First-principles data

## TiMoMn4 [F-43m]
r²SCAN results
energy above hull (E_hull): 99 meV per atom
E_coh: 3.84 eV atom⁻¹
density of states at the Fermi energy: 0.77 per eV per atom
γ_bare: 10.86 mJ/(mol K²)
mass density: 7.21 g/cm3

## NbPt2 [Fd-3m]
PBEsol+DMFT results
electronic heat capacity coefficient: 10.323 mJ/(mol K²)

## ordered NbTe1.5Se0.5 [P-6m2]
r2SCAN+rVV10 results
energy above hull (E_hull): 27 meV per atom
E_coh: 4.60 eV atom⁻¹
density of states at the Fermi energy: 0.40 per eV per atom
γ_bare: 2.85 mJ/(mol K²)
mass density: 6.79 g/cm3
DFT+SOC formation energy: -0.638 eV atom⁻¹

## CaYMgGa [F-43m]
r²SCAN results
energy above hull (E_hull): 114 meV per atom
E_coh: 3.01 eV atom⁻¹
density of states at the Fermi energy: 0.40 per eV per atom
γ_bare: 3.80 mJ/(mol K²)
mass density: 3.64 g/cm3

## Ta2VPd9 [P4/mmm]
r²SCAN results
energy above hull (E_hull): 41 meV per atom
E_coh: 5.17 eV atom⁻¹
density of states at the Fermi energy: 0.22 per eV per atom
γ_bare: 6.2 mJ/(mol K²)
mass density: 12.5 g/cm3
DFT+SOC formation energy: -0.379 eV atom⁻¹

## CrRuTe3 [Pmn21]
PET-OMat, harmonic, on a structure that the potential relaxed and DFT didn't results
upper-to-lower edge frequency ratio of the lowest phonon band gap (machine-learning potential, 1 if no gap): 1
zero-point energy from a machine-learned potential: 26.1 meV per atom
S_vib (298 K, MLIP): 186.0 J/(mol K)

## La3Ni7Si4 [C2/m]
r²SCAN results
energy above hull (E_hull): 95 meV per atom
E_coh: 5.09 eV atom⁻¹
density of states at the Fermi energy: 0.75 per eV per atom
γ_bare: 24.8 mJ/(mol K²)
mass density: 6.81 g/cm3

## YAgSi [P-62m]
r²SCAN results
energy above hull (E_hull): 0.0 meV per atom
E_coh: 4.53 eV atom⁻¹
density of states at the Fermi energy: 0.13 per eV per atom
γ_bare: 0.93 mJ/(mol K²)
mass density: 6.22 g/cm3

## EuRhSi3 [I4mm]
r²SCAN results
energy above hull (E_hull): 0.0 meV per atom
E_coh: 5.07 eV atom⁻¹
density of states at the Fermi energy: 0.44 per eV per atom
γ_bare: 5.15 mJ/(mol K²)
mass density: 6.46 g/cm3

## TlAgO2 [R-3m]
r²SCAN results
energy above hull (E_hull): 0.0 meV per atom
E_coh: 3.21 eV atom⁻¹
density of states at the Fermi energy: 0.13 per eV per atom
γ_bare: 1.20 mJ/(mol K²)
mass density: 8.78 g/cm3
DFT+SOC formation energy: -0.527 eV atom⁻¹

## Co2RhSe4 [P-1]
r²SCAN results
energy above hull (E_hull): 42 meV per atom
E_coh: 3.94 eV atom⁻¹
density of states at the Fermi energy: 0.35 per eV per atom
γ_bare: 5.67 mJ/(mol K²)
mass density: 7.25 g/cm3

## ordered BaMg0.5Zn0.5 [Fm-3m]
r²SCAN results
energy above hull (E_hull): 73 meV per atom
E_coh: 1.88 eV atom⁻¹
density of states at the Fermi energy: 0.73 per eV per atom
γ_bare: 3.44 mJ/(mol K²)
mass density: 3.98 g/cm3

## ordered K0.5Na0.5AlSi [P4mm]
r²SCAN results
energy above hull (E_hull): 13 meV per atom
E_coh: 3.21 eV atom⁻¹
density of states at the Fermi energy: 0.16 per eV per atom
γ_bare: 1.11 mJ/(mol K²)
mass density: 2.04 g/cm3

## MnIn2F6 [P-1]
r2SCAN+U results
C_V,m at 50 K: 48.6 J/(mol K)
C_V,m at 100 K: 111.6 J/(mol K)
C_V,m at 200 K: 176.4 J/(mol K)
C_V,m at 298 K: 199.8 J/(mol K)
C_V,m at 600 K: 217.8 J/(mol K)
C_V,m at 1000 K: 222.3 J/(mol K)

## MgScIrPt [F-43m]
r²SCAN results
lowest zone-center optical phonon frequency (negative if imaginary): 124.1 1/cm
isotropically averaged linear thermal expansion coefficient (TEC) at 300 K: 10.11 10⁻⁶/K
Grüneisen parameter at 300 K: 1.978
Cp (300 K): 94.76 J/(mol K)
S(298.15 K): 130.04 J/(mol K)

## ScMgGa2 [P4/mmm]
r²SCAN results
energy above hull (E_hull): 0.0 meV per atom
E_coh: 3.35 eV atom⁻¹
density of states at the Fermi energy: 0.27 per eV per atom
γ_bare: 2.56 mJ/(mol K²)
mass density: 4.83 g/cm3

## SrWMnP2 [I-4m2]
r²SCAN results
energy above hull (E_hull): 119 meV per atom
E_coh: 4.67 eV atom⁻¹
density of states at the Fermi energy: 0.54 per eV per atom
γ_bare: 6.35 mJ/(mol K²)
mass density: 6.72 g/cm3
DFT+SOC formation energy: -0.708 eV atom⁻¹

## TaRh2 [Immm]
PBEsol+DMFT results
electronic heat capacity coefficient: 7.413 mJ/(mol K²)

## S [P4/n]
r2SCAN+rVV10, harmonic, at constant volume results
r²SCAN-calculated harmonic lattice heat capacity C_v at 298 K: 21.6 J/(mol K)
experiment: S (Fddd): heat capacity = 22.6 J/(mol K) (298.15 K, evaluated table of thermochemical data)

## Sc3TiPd4 [I4/mmm]
r²SCAN results
energy above hull (E_hull): 47 meV per atom
E_coh: 4.93 eV atom⁻¹
density of states at the Fermi energy: 0.80 per eV per atom
γ_bare: 15.12 mJ/(mol K²)
mass density: 7.28 g/cm3

## Ag2CuTaS4 [Pmn21]
r²SCAN results
C_V,m at 50 K: 76.0 J/(mol K)
C_V,m at 100 K: 123.2 J/(mol K)
C_V,m at 200 K: 168.0 J/(mol K)
C_V,m at 298 K: 183.2 J/(mol K)
C_V,m at 600 K: 195.2 J/(mol K)
C_V,m at 1000 K: 197.6 J/(mol K)

## KAgZrSeS2 [P21/m]
r²SCAN results
C_V,m at 50 K: 51.6 J/(mol K)
C_V,m at 100 K: 98.4 J/(mol K)
C_V,m at 200 K: 132.0 J/(mol K)
C_V,m at 298 K: 141.0 J/(mol K)
C_V,m at 600 K: 147.6 J/(mol K)
C_V,m at 1000 K: 148.8 J/(mol K)

## HfCoSi [Pnma]
PBEsol+DMFT results
electronic heat capacity coefficient: 5.919 mJ/(mol K²)

## YScMg4Zn2 [P-4m2]
r²SCAN results
energy above hull (E_hull): 61 meV per atom
E_coh: 2.41 eV atom⁻¹
density of states at the Fermi energy: 0.39 per eV per atom
γ_bare: 7.44 mJ/(mol K²)
mass density: 3.64 g/cm3

## 2H-CuAlO2 [P63/mmc]
r²SCAN results
C_V,m at 50 K: 9.6 J/(mol K)
C_V,m at 100 K: 24.0 J/(mol K)
C_V,m at 200 K: 51.6 J/(mol K)
C_V,m at 298 K: 70.0 J/(mol K)
C_V,m at 600 K: 90.4 J/(mol K)
C_V,m at 1000 K: 96.0 J/(mol K)

## Cs3Bi2 [C2/c]
r2SCAN+rVV10 results
energy above hull (E_hull): 22 meV per atom
E_coh: 2.02 eV atom⁻¹
density of states at the Fermi energy: 0.59 per eV per atom
γ_bare: 7.00 mJ/(mol K²)
mass density: 5.36 g/cm3
DFT+SOC formation energy: -0.578 eV atom⁻¹

## BaNiSn2 [R-3m], on the lattice of BaPdSn2
PBEsol+DMFT results
electronic heat capacity coefficient: 4.580 mJ/(mol K²)

## NbB [P21/m]
PBEsol+DMFT results
electronic heat capacity coefficient: 1.276 mJ/(mol K²)
experiment: NbB (Cmcm): Sommerfeld coefficient = 1.55 mJ/(mol K²)

## Ba3NiO4 [Pmmm]
r2SCAN+U, harmonic, at constant volume results
C_V at 298 K (harmonic, r²SCAN+U): 176.8 J/(mol K)

## Hf3Ni2PdAl3 [P-62m]
r²SCAN results
energy above hull (E_hull): 18 meV per atom
E_coh: 5.50 eV atom⁻¹
density of states at the Fermi energy: 0.36 per eV per atom
γ_bare: 7.56 mJ/(mol K²)
mass density: 9.63 g/cm3
DFT+SOC formation energy: -0.689 eV atom⁻¹

## IrCo2 [Fd-3m]
PBEsol+DMFT results
electronic heat capacity coefficient: 20.160 mJ/(mol K²)

## CuIn2 [Fm-3m]
PET-OMAD-S (machine-learned potential) results
lowest zone-center optical phonon frequency (negative if imaginary): 122.3 1/cm
isotropically averaged linear thermal expansion coefficient (TEC) at 300 K: 24.15 10⁻⁶/K
Grüneisen parameter at 300 K: 2.437
Cp (300 K): 76.65 J/(mol K)
S(298.15 K): 127.47 J/(mol K)